First-principles data

- orthorhombic scandium gallium antimonide (Sc5Ga2Sb2) (Cmce): r2SCAN Sb 5s orbital occupancy per atom 1.6, centroid of the occupied Sb 5s PDOS (EF = 0) -9.84 eV, Sb 5p orbital occupancy per atom 4.0, centroid of the occupied Sb 5p PDOS (EF = 0) -2.99 eV
- orthorhombic Ca-Mg-In compound CaMgIn4 (Immm): r2SCAN average volume of calcium atoms by Bader partitioning 16.2 Å³, average volume of magnesium atoms by Bader partitioning 9.4 Å³, average volume of indium atoms by Bader partitioning 32.9 Å³
- K2AgSb3O9 (Pn-3), N on O's site, site 24h at 0.04 0.09 0.75: r²SCAN with HSE06 band edges number of unpaired spins in charge state +1 0.00, number of unpaired spins in charge state 0 1, number of unpaired spins in charge state -1 0.00
- cubic Cu12Sb4S13 (I-43m): LDA formation energy -0.3 eV/atom; vs observed: formation enthalpy -929.8 kJ/mol (powder, 298 K, EMF with a Cu+ solid electrolyte)
- Ta2V0.25Co0.75O6 (P42/mnm), random alloy: HSE06 computed Eg 1.6 eV
- cubic nickel selenide (Ni5Se8) (F-43m): r²SCAN+rVV10 density 6.47 g/cm³, decomposition energy (negative if stable) 19 meV/atom, E_coh 3.90 eV/atom, electronic DOS g(EF) 0.51 per eV per atom
- orthorhombic Pt3GeBi2 (Cmcm): r2SCAN interband ε2 at 0.5 eV 117, interband ε2 at 0.75 eV 102, interband ε2 at 1 eV 67, interband ε2 at 1.25 eV 43, interband ε2 at 1.5 eV 31, interband ε2 at 2 eV 18
- Cr3(PO4)2 (P21/c): HSE06 computed Eg 3.9 eV
- orthorhombic rubidium iron fluoride (Rb2FeF5) (Pnma), at 300 K: r²SCAN+U lattice thermal conductivity κL in the a direction 0.73 W/(m·K), b-axis lattice thermal conductivity 1.2 W/(m·K), κL,c 0.61 W/(m·K)
- raspite-type lead(II) tungstate, (001) surface: the study of adsorption in HSE06 (starting from r²SCAN's structures) HSE06 adsorption energy of OH 2.46 eV
- rhombohedral barium bismuth oxide (Ba5Bi6O18) (R-3): r2SCAN G-modulus 46 GPa, E-modulus 116 GPa
- Ba2As (I4/mmm), Sn substituting for As, 1 in 10: PBEsol density of states within about 0.4 eV of the Fermi energy 0.601 states/eV per atom